Q: What does PBEsol give for TiTaW3Cd (P4/nmm)?
A: The net magnetic moment is 0.00 μB/atom.

Task: estimate the r²SCAN result for CsTi₃W₆Si₁₈N₃₆ (P-6m2) (remark: the magnetic order is undecided).
Answer: net magnetic moment 0.04 μB/atom

Q: What does r²SCAN give for CoIr (Pnma)?
A: The net magnetic moment is 1.04 μB/atom.

Task: estimate the HISS result for Ru₂FeAl (Fm-3m) (+1.6% biaxial strain in the (110) plane) (remark: not the ground state).
Answer: net magnetic moment 1.12 μB/atom

Q: What does HSE06 give for HfGe₂Si (I-42d)?
A: The net magnetic moment is 0.00 μB/atom.

Task: estimate the MGGAC result for Nb₂Fe₃Pt₃ (Pmmm).
Answer: net magnetic moment 0.50 μB/atom

In experiments on CrNiP (Pnma), the net moment is 0.272 μB/atom (with 9.7% by weight of a second CrNiP phase, at 4.2 K, from an Arrott plot of magnetisation, on a polycrystal).
Q: What does HSE06 give for CrNiP (P-62m)?
A: The net magnetic moment is 1.03 μB/atom.

Task: estimate the PBEsol result for TiMn2Pt (P4/mmm) (spins up-up-down-down).
Answer: net magnetic moment 0.00 μB/atom

Task: estimate the PBEsol result for the (110) FePt₅ surface (P4/mmm) (5.8 Å film).
Answer: net magnetic moment 0.64 μB/atom

Q: What does r²SCAN give for Zr₅Fe₂Sb (I4/mcm)?
A: The net magnetic moment is 0.00 μB/atom.

Task: estimate the r²SCAN result for EuAu₂GeSi (I4mm).
Answer: net magnetic moment 0.00 μB/atom

Task: estimate the r²SCAN result for HfTi₂Mn (Immm).
Answer: net magnetic moment 0.00 μB/atom